Calculated properties

compound & symmetry & system & theory & theoretical E_g [eV] & experimental value \\
\hline
BaPtGa3 & I4mm & (100) surface, 13.4 Å film & optB88-vdW & 0.0 & - \\
ClRhTe & C2/m, no. 12 & - & r2SCAN+rVV10 & 0.9 & band gap 0.7 eV (295 K, transmission EELS excitation onset) \\
CH2N6O2 & P-1, no. 2 & - & hybrid DFT (HSE06) & 4.7 & - \\
Ba2Ni3F10 & C2/m & - & hybrid DFT (HSE06) & 6.1 & - \\
C16H12CoN2O6 & P21/c, no. 14 & - & hybrid DFT (HSE06) & 3.8 & - \\
coesite (O2Si) & - & biaxial ε_∥ = -1.6%, (010) plane & DFT (LDA) & 5.9 & unstrained O2Si (amorphous, fused silica): band gap 9.0 eV (298 K) \\
Ag2MgSnTe4 & I-4, no. 82 & +1.2% uniaxial strain parallel to [100] & PBE0 & 1.7 & - \\
NpS6Sn2Tl3 & C2/m, no. 12 & - & hybrid DFT (HSE06) & 0.0 & - \\